According to DFT-PBEsol, Hf4C3N (P4/mmm) has a mean atomic volume of 12.0 Å3/atom.
According to DFT (r2SCAN), CsRe(CN)3 (No. 225) has a plasma frequency ω_p of 2.81 eV, a root-mean-square Fermi velocity of 5.37 ×10⁵ m/s and an interconnect figure of merit ρλ of 34.2 ×10⁻¹⁶ Ω m².
At the hybrid DFT (HSE06) level, Mg(BF4)2 (C2/m) shows a high-frequency dielectric constant ε_∞ of 1.80, a refractive index n of 1.34, a birefringence of 0.003, a sub-bandgap reflectance of 0.021 and an α_el of 6.08 Å³ per formula unit.
According to DFT (r2SCAN), LaMn3Ge2 (No. 194) has a ⟨V_Bader⟩(La) of 23.6 Å3, a ⟨V_Bader⟩(Mn) of 14.6 Å3 and a ⟨V_Bader⟩(Ge) of 24.1 Å3.
At the hybrid DFT (HSE06) level, a barium self-interstitial in BaHI3O9 (No. 14) (remark: further charges may be stable) shows a (0/+2) defect level above the top of the valence band of 2.69 eV and a (0/+2) defect level below the bottom of the conduction band of 2.05 eV.
At the DFT (r2SCAN) level, CaPt3Ga2(10-10) (No. 191) (top layer Ga, then 2 Pt) shows a work function φ of 4.36 eV.
According to r²SCAN+rVV10 with HSE06 band edges, K on Ba's site in BaLaAuSeS2 (Cmcm) (in the growth that favours it most) (remark: further charges may be stable) has a formation energy E_f of the defect with charge +1 for a Fermi level at the top of the valence band of 1.82 eV, a formation energy E_f of the defect with charge 0 for a Fermi level at the top of the valence band of 0.91 eV and a formation energy E_f of the defect with charge -1 for a Fermi level at the top of the valence band of 1.03 eV.
According to r²SCAN shifted to the HSE06 gap + SOC, CsBiGeO4 (No. 11) has a threshold energy for direct absorption of 1 per micrometer of 4.34 eV, a calculated blueshift of the absorption onset from the bandgap of 0.04 eV, a threshold energy for direct absorption of 10 per micrometer of 4.59 eV, a linear absorption coefficient (direct transitions, 589 nm) of 0.00 per μm and an ideal solar cell efficiency for a 0.5 μm thick absorber with direct absorption only of 0.0 %.
According to r²SCAN+rVV10, TlHfSe2F (No. 11) has an occupation n_4p per Se atom of 4.6, a barycentre of the filled part of the Se 4p band referenced to the valence band edge E_v of -2.11 eV, an occupation n_2p per F atom of 5.5 and a barycentre of the filled part of the F 2p band referenced to the valence band edge E_v of -5.43 eV.
At the hybrid DFT (HSE06) level, KCaCl3 (Pm-3m) shows a calculated energy band gap of 6.14 eV.
According to r²SCAN+U, CaVSi4O11 (Pna21) has a Pugh's ratio B/G of 1.81, a longitudinal wave speed c_L of 5.54 km s⁻¹, a shear wave velocity of 3.13 km s⁻¹, an average sound velocity of 3.48 km s⁻¹, a Debye temperature T_D of 417 K and a minimum lattice thermal conductivity of 1.1 W/(m K).
According to DFT (r2SCAN), Mg2Pt2Al (No. 15) has an electric field gradient V_zz at Mg of 1.38 ×10²¹ V/m², an EFG asymmetry (Mg) of 0.89, an absolute value of eQV_zz/h at the magnesium nucleus of 6.64 MHz, a highest NQR transition frequency for Mg of 1.79 MHz, an electric field gradient V_zz at Al of -4.13 ×10²¹ V/m² and an EFG asymmetry (Al) of 0.43.
At the DFT (r2SCAN) level, Na3SiS3 (No. 14) shows a ⟨V_Bader⟩(Na) of 9.9 Å3, a ⟨V_Bader⟩(Si) of 8.7 Å3 and a ⟨V_Bader⟩(S) of 37.7 Å3.
According to DFT-PBEsol, Ag3P11 (No. 8) (-1.5% equibiaxial strain in (001)) has a mean atomic volume of 19.5 Å3/atom. In experiments on unstrained Ag3P11 (Cm), the volume is 20.31 Å³/atom (diffraction).
At the DFT (r2SCAN) level, Ca3Si2P4 (No. 14) shows an energy separation ΔE to the next valence band of 0.18 eV.
At the r²SCAN+U level, Na3WF8 (No. 15) shows a paramagnetic Curie–Weiss temperature of -0.56 K.